{"compound": "A15 PtCr3", "system": "+2.25% biaxial strain in the (111) plane", "measured": "unstrained PtCr3 (Pm-3n): a = 4.706 Å (diffraction)", "method": "r²SCAN", "lattice constant a [Å]": 4.654, "density [g/cm³]": 11.59, "mean distance to the nearest neighbour [Å]": 2.395, "shortest distance from Pt to its first shell of neighbours [Å]": 2.592, "longest distance from Pt to its first shell of neighbours [Å]": 2.612, "strain normal to the (111) plane [%]": -2.967}
{"compound": "orthorhombic RaH4S3", "space_group": "#26", "method": "r²SCAN+rVV10", "electron mass (along c) [m_e]": 0.44, "electron mass (along a) [m_e]": 0.50, "electron mass (along b) [m_e]": 0.82}
{"compound": "Pt2CuAl", "space_group": "P4/mmm", "method": "rev-vdW-DF2", "density of states within about 0.4 eV of the Fermi level [states/eV per atom]": 0.216}
{"compound": "Bi2NiMnO6", "space_group": "C2/c", "system": "at 300 K", "method": "r²SCAN+U", "median free path (heat carriers) [nm]": 23, "median speed (heat carriers) [km/s]": 2.4, "median lifetime (heat carriers) [ps]": 11}
{"compound": "orthorhombic GaRuLa", "space_group": "#62", "method": "r²SCAN", "states at the Fermi level [per eV per atom]": 0.56}
{"compound": "cubic HfRu2Si", "space_group": "#225", "method": "r²SCAN with HSE06 band edges", "p type limit above valence band [eV]": -1.67, "n type limit below conduction band [eV]": 0.25}
{"compound": "monoclinic Sn3SeS3", "space_group": "#11", "system": "electrons as charge carriers", "method": "r²SCAN + SOC", "remark": "The undoped crystal's own electrons and holes change the coefficient by 10 μV/K or more up to 10¹⁹ per cm³ at 300 K, up to 10²⁰ at 600 K and up to 10²⁰ at 900 K, and the second set's often at heavier doping and lower temperature too. Those values, of which some even have their sign reversed, hang on the overlap, and on giving electrons and holes the same relaxation time. r2SCAN can close a real gap. HSE06 gives these bands a gap of 0.20 eV", "Seebeck coefficient at 600 K (doping 1e+18 per cm³) [μV/K]": 7, "Seebeck coefficient at 600 K (doping 1e+19 per cm³) [μV/K]": -10, "Seebeck coefficient at 600 K (doping 1e+20 per cm³) [μV/K]": -135, "Seebeck coefficient at 600 K (doping 1e+21 per cm³) [μV/K]": -99}
{"compound": "cubic GaLa3O", "space_group": "#221", "method": "TM", "density of states within about 0.4 eV of the Fermi level [states/eV per atom]": 0.671}
{"compound": "tetragonal InZn2NaTe4", "space_group": "#121", "method": "r²SCAN+rVV10", "calculated least direct gap with spin-orbit coupling [eV]": 1.22}
{"compound": "orthorhombic MoNb2Ti3B4", "space_group": "#38", "method": "r²SCAN", "volume [Å³ per atom]": 11.8}
{"compound": "LiTl2MnBr6", "space_group": "P21/c", "method": "r²SCAN+U+rVV10", "sizes of spin moments (with spin-orbit coupling, Mn) [μB]": 4.09, "net spin moment (with spin-orbit coupling) [μB per formula unit]": 4.02}
{"compound": "rhombohedral LuCl3", "space_group": "#148", "method": "r²SCAN+rVV10", "volume [Å³ per atom]": 28.1}
{"compound": "alpha-BaSnP2O8(100) surface", "system": "outermost layer O, subsurface O", "method": "r²SCAN", "surface energy [J/m²]": 0.99}
{"compound": "monoclinic MgV2O10P2", "space_group": "#12", "method": "r²SCAN+U and HSE06", "static permittivity": 7.2}
{"compound": "hexagonal SrAg5(0001) on hexagonal Na3As(0001)", "method": "r²SCAN+rVV10 with HSE06 band edges", "remark": "this method failed a lab check: a barrier's change between two metals on one substrate", "electron barrier [eV]": 0.06, "hole barrier [eV]": 0.66}
{"compound": "Ag3SbSe2S2", "space_group": "C2", "system": "Sr on Ag's site, site 2a at 0 0 0, in the growth that favours it most", "method": "r²SCAN+rVV10 with HSE06 band edges", "remark": "further charges may be stable", "formation energy with Fermi level at valence band top (charge +1) [eV]": 0.59, "formation energy with Fermi level at valence band top (charge 0) [eV]": 1.66}